Q: What does DFT (PBEsol) give for tetragonal Ti5Co4Ag (space group No. 123) (+1.5% axial strain along [110] at fixed cross-section)?
A: The electronic DOS in a window of about ±0.2 eV centered on the Fermi energy is 1.181 states/eV per atom, the maximum local spin moment is 0.632 μ_B, the strain energy per atom is 1.789 meV per atom and the axial stress under uniaxial loading (tensile positive) is 3.392 GPa.

Task: estimate the DFT (r2SCAN) result for orthorhombic ScCrMn (space group No. 38).
Answer: density of electronic states at ε_F 0.78 per eV per atom

Task: estimate the DFT (r2SCAN) result for tetragonal LiSiBO4 (space group No. 82) (remark: signs depend on the cell's orientation).
Answer: e14 component of the piezoelectric stress tensor -0.19 C m⁻², e15 component of the piezoelectric stress tensor 0.18 C m⁻², e31 component of the piezoelectric stress tensor 0.03 C m⁻² and e36 component of the piezoelectric stress tensor -0.49 C m⁻²

Q: What does r²SCAN+rVV10 with HSE06 band edges give for a cubic Rb2Se(110)/tetragonal BaTe2(112) stack?
A: The barrier height for holes going from Rb2Se to BaTe2 is -1.42 eV and the barrier height for electrons going from BaTe2 to Rb2Se is 0.13 eV.

Task: estimate the DFT (r2SCAN) result for rhombohedral Sc4Rh2CuGa (space group No. 166).
Answer: imaginary part of the dielectric constant due to interband transitions at 0.5 eV 91, imaginary part of the dielectric constant due to interband transitions at 0.75 eV 50, imaginary part of the dielectric constant due to interband transitions at 1 eV 24, imaginary part of the dielectric constant due to interband transitions at 1.25 eV 11, imaginary part of the dielectric constant due to interband transitions at 1.5 eV 7.3 and imaginary part of the dielectric constant due to interband transitions at 2 eV 6.5

Task: estimate the r²SCAN+rVV10 result for orthorhombic SrLaAgSe3 (space group No. 62).
Answer: electron occupation of the 4d subshell per silver atom 9.8, occupied Ag 4d band centre relative to the VBM -3.83 eV, electron occupation of the 5d subshell per lanthanum atom 1.9, electron occupation of the 4f subshell per lanthanum atom 0.2, occupied La 4f band centre relative to the VBM -1.33 eV and electron occupation of the 4p subshell per selenium atom 4.9

Task: estimate the DFT (r2SCAN) result for orthorhombic barium tetraborate (space group No. 31).
Answer: m*_DOS (electrons) 2.2 m0, electron effective density of states (Nc) at 300 K 8.2e+19 per cm³, ΔE to next CB 0.08 eV, effective mass of a hole (m*_h) 5.1 m0, hole DOS effective mass 11 m0 and effective DOS N_v (T = 300 K) 9.2e+20 per cm³

Q: What does SCAN give for NdVO4 (space group I41/amd) (remark: without LO-TO splitting)?
A: The highest phonon wavenumber at q = 0 (without LO–TO splitting) is 900 cm^-1.
When NdVO4 (I41/amd) is measured, the highest zone-centre phonon is 871.1 cm⁻¹ (Raman).

Q: What does r²SCAN+rVV10 give for rhombohedral LiPb2InBr6 (space group No. 146)?
A: The volume per atom is 33.3 Å^3/atom.

Task: estimate the MACE-MPA-0 (machine-learned potential) result for hexagonal TiSiC2 (space group No. 186) (ε_[11-20] = -0.75%, uniaxial).
Answer: volume per atom 11.8 Å^3/atom

Task: estimate the r²SCAN+rVV10 result for monoclinic C8H17N3O4S2 (space group No. 4).
Answer: volume per atom 9.0 Å^3/atom

Task: estimate the DFT (r2SCAN) result for tetragonal MnCo5Al4 (space group No. 123).
Answer: bulk modulus B 183 GPa